DFT results

We ran r2SCAN+rVV10 on Be13Se15 in Cm and found that its calculated band gap E_g is 0.84 eV.
We ran r2SCAN meta-GGA on the MgNi7Ge4O16(11-26) surface in R-3m and found that its γ_surf is 1.79 J m⁻².
We ran r2SCAN+rVV10 on Ca8As5I in I-4 and found that its As 4s orbital occupancy per atom is 1.8, its mean energy of the filled arsenic 4s states measured from the valence band edge is -9.51 eV, its As 4p orbital occupancy per atom is 5.0, its mean energy of the filled arsenic 4p states measured from the valence band edge is -1.40 eV, its I 5p orbital occupancy per atom is 5.6 and its mean energy of the filled iodine 5p states measured from the valence band edge is -4.94 eV.
When La2BiH2I in P-3m1 is calculated with HSE06 hybrid DFT, the calculated direct gap E_g^dir is 1.58 eV, the calculated band-gap energy (incl. SOC) is 1.18 eV and the calculated direct band gap with SOC is 1.18 eV.
When stannite Cu2MnSnS4 in I-42m (-1% uniaxial strain along [001]) is calculated with DFT (PBEsol), the cell parameter a is 5.439 Å, the unit-cell parameter c is 10.58 Å, the theoretical density is 4.552 g/cm3, the ⟨d_NN⟩ is 2.305 Å, the shortest Cu nearest-neighbour distance is 2.273 Å and the maximum first-shell Cu–neighbour separation r_max is 2.273 Å. Experiment gives unstrained Cu2MnSnS4 (tetragonal, I-42m) a density of 4.38 g/cm³. Experiment gives unstrained Cu2MnSnS4 (I-42m) a = 5.517, c = 10.806 Å (single crystal, 300 K, single-crystal neutron diffraction).
When the BaBPO5(11-20) surface in P3221 (outermost layer 2 O, subsurface 2 O, Ba2P2, 2 O, B, O, 2 O and 2 O, from the bulk band edges) is calculated with r2SCAN meta-GGA, the E_vac − E_VBM is 7.15 eV.
We ran GW (G₀W₀@PBEsol) on Na2MgC2O6 in R-3m and found that its calculated band gap E_g is 6.83 eV.
We ran r2SCAN+rVV10 on P-6m2 TaN(10-10) on Ia-3 In2O3(110) and found that its shortest interatomic distance across the interface is 1.85 Å and its interfacial dipole is 1.47 eV.